DFT results

At the DFT-PBEsol level, orthorhombic lithium carbide (LiC) (space group Immm) (+3% biaxial strain parallel to (001)) shows a longest distance from Li to its first shell of neighbours of 2.527 Å and a strain normal to the (001) plane of -1.035 %.
According to DFT-r2SCAN, tetragonal yttrium cobalt silicide (YCo2Si2) (space group I4/mmm) has a phonon-limited resistivity at 300 K along the best direction in r2SCAN of 7.88 μΩ cm, a ratio of the highest to the lowest resistivity by direction in r2SCAN of 2.09, a phonon-limited resistivity at 77 K by Ziman's formula of 1.20 μΩ cm, a rise of the phonon-limited resistivity with temperature at 300 K in r2SCAN of 0.404 % per K, a Drude lifetime of the electrons at 300 K in r2SCAN of 24.2 fs and a plasma energy in r2SCAN of 4.09 eV.
According to DFT-r2SCAN, RbUO3Cl (space group P21/m) has a net moment of 0.00 μB per atom.
At the DFT-r2SCAN level, ScCoP (space group Pnma) shows a spin polarisation of the current, negative for the minority spin of 20 %, a lowest plasma frequency of any direction of 1.55 eV, a highest plasma frequency of any direction of 1.79 eV, a resistivity times mean free path of 40.5 10⁻¹⁶ Ω m², a resistivity times mean free path, along the best axis of 35.2 10⁻¹⁶ Ω m² and a resistivity times mean free path, along the worst axis of 45.7 10⁻¹⁶ Ω m².
According to DFT-r2SCAN, tetragonal thorium bismuth telluride (ThBi4Te) (space group P4/nmm) has a width of the hyperbolic range of photon energy of 0.53 eV, a chroma C* of 7, a lightness L* of 87, a redness a* of 1, a yellowness b* of 7 and a least plasma energy over polarisations of 2.08 eV.
At the DFT-r2SCAN level, orthorhombic silver platinum oxide (AgPt3O6) (space group Cmmm) (remark: the magnetic order is undecided) shows a largest atomic moment of 0.24 μB, a magnetisation of 0.06 T, a size of the spin polarisation at Fermi level of 42 % and a lead of parallel spins over the best other order of -0.9 meV per magnetic atom.
According to revTPSS, Hf2SnGeO8 (space group Immm) (+1% biaxial strain in the (100) plane) has a calculated smallest direct gap of 2.023 eV.
At the r2SCAN+rVV10+SOC level, tetragonal silver indium germanide (Ag2InGe) (space group P4/mmm) shows a volume of 18.8 Å³ per atom.
At the DFT-r2SCAN level, BaAu2 (space group P6/mmm) shows a density of states within about 0.2 eV of the Fermi level of 0.285 states/eV per atom and a mean Fermi velocity of 7.402 10⁵ m/s.
According to PET-OMAD-S (machine-learned potential), face-centered cubic iridium has a shear modulus (Hill average) of 260.1 GPa, a Young's modulus (Hill average) of 637.1 GPa, an elastic constant C11 of 675.3 GPa, an elastic constant C12 of 240.9 GPa, an elastic constant C44 of 293.4 GPa and a Poisson's ratio (Hill average) of 0.225. Experiment gives it a shear modulus of 220.6 GPa, a Young's modulus of 517 GPa, a C11 of 580 GPa (single crystal, 300 K), a C12 of 242 GPa (single crystal, 300 K), a C44 of 270 GPa (0 K) and a Poisson's ratio of 0.26.
At the DFT-HSE06 level, orthorhombic potassium silver antimonide (K2AgSb) (space group Cmcm) shows a volume of 35.0 Å³ per atom. Measurements on K2AgSb (C2221) find a volume of 33.97 Å³/atom (diffraction).
At the r2SCAN+U+rVV10 level, orthorhombic vanadium oxydibromide (VOBr2) (space group Imm2) (remark: the magnetic order is undecided) shows a largest atomic moment of 0.76 μB, a magnetisation of 0.14 T and a lead of parallel spins over the best other order of 0.0 meV per magnetic atom.
At the r2SCAN+U level, monoclinic molybdenum pentoxide (Mo2O5) (space group C2/c) shows a largest altermagnetic splitting of 0.87 eV, a mean altermagnetic splitting of 0.276 eV and a lead of the best altermagnetic order over the best other of 2.0 meV per magnetic atom.
According to rev-vdW-DF2, a sheet of Ge4SSe3 (space group Pmc21) (1 layer) has a cleavage energy of 0.48 J/m².
At the a fit to the RPA's screening (on r2SCAN's bands) level, cristobalite-type boron phosphate (space group I-4) shows an inverse range of the screening of 1.47 Å⁻¹.
At the LAK level, fluorite calcium fluoride (under an applied pressure of 16 GPa) shows a calculated band gap of 8.55 eV. Experiment gives CaF2 (Fm-3m) at ambient pressure a band gap of 12.6 eV.
At the DFT-PBEsol level, Nb2AlC (space group P63/mmc) (on the lattice of Nb2SC) shows a resistivity from phonons at 300 K (in the basal plane) of 16.19 μΩ cm, a resistivity from phonons at 300 K (along c) of 17.77 μΩ cm, an electron-phonon coupling constant λ of 0.284 and an electrons' mean free path at 300 K of 9.328 nm. Experimentally, unstrained Nb2AlC (P63/mmc) has a resistivity of 29.4 μΩ cm (ceramic).
According to PET-OMAD-S (machine-learned potential), perovskite-type LaRh3B (remark: without LO-TO splitting) has a top optical phonon of 451 cm⁻¹.
At the DFT-r2SCAN level, gray tin (tin) (+4.5% biaxial strain parallel to (001)) shows a volume of 37.0 Å³ per atom. Measurements on unstrained Sn (Fd-3m) find a volume of 34.19 Å³/atom (diffraction).
According to DFT-HSE06, cubic potassium sodium aluminum fluoride (KNa2AlF6) (space group Fm-3m) has a calculated least direct gap of 7.49 eV.
At the anisotropic Eliashberg theory in r2SCAN level, cubic Li-Zn-Al compound Li2ZnAl (space group F-43m) shows a superconducting temperature by anisotropic Eliashberg theory in r2SCAN of 0.0 K.
At the MACE-MPA-0 (machine-learned potential) level, tetragonal TiTaCN (space group P4/mmm) shows a bulk modulus of 309 GPa.
According to r2SCAN+U, monoclinic LaCrSbO6 (space group C2) has a density of 5.65 g/cm³ and an energy above competing phases of 22 meV/atom.
According to DFT-r2SCAN, rhombohedral cesium hexafluoroarsenate (CsAsF6) (space group R-3) has a net moment of 0.00 μB per atom.